crystal; space group; system; lab value; method; remark; result
Zn3CuLa3; Imm2; -; -; DFT-r2SCAN; -; bulk modulus 46 GPa
NbAg3S4; P-43m; silver antisite on the niobium site; -; r2SCAN+rVV10 with HSE06 band edges; further charges may be stable; "transition level above valence band (-1/-2) 1.89 eV; transition level below conduction band (-1/-2) 0.67 eV; transition level above valence band (-2/-3) 2.24 eV; transition level below conduction band (-2/-3) 0.31 eV"
Al2Te5; C2/m; at 300 K; -; r2SCAN+rVV10; -; "lattice thermal conductivity 3.1 W/(m K); isotopically pure lattice thermal conductivity 3.2 W/(m K); lattice thermal conductivity in 100 nm grains 2.2 W/(m K); lattice thermal diffusivity 2.6 mm²/s; isochoric heat capacity 1.20 MJ/(m³ K); heat capacity weighted anharmonic linewidth percent of frequency 1.9"
Ag8Pd; I4/mmm; -; -; EAM (force field); -; volume 16.8 Å³/atom
chalcopyrite GaAgTe2; -; -; band gap = 1.32 eV; B3LYP; -; calculated band gap 1.16 eV
Cd0.125Zn0.875GeP2; I-42d; random substitutional alloy; -; DFT-HSE06; -; gaps to the conduction edge at other points (zone-boundary point k = (0.5, 0.5, 0)) 2.01 eV
Ca2MnF6; P42/mnm; -; -; r2SCAN+U; -; "nearest neighbours (Mn–F) 2.13 Å; nearest neighbours (Ca–F) 2.24 Å"
non-crystalline Ge45Te39Se16 (at.%); -; -; -; r2SCAN+rVV10; a learned potential made the glass; density 5.28 g/cm³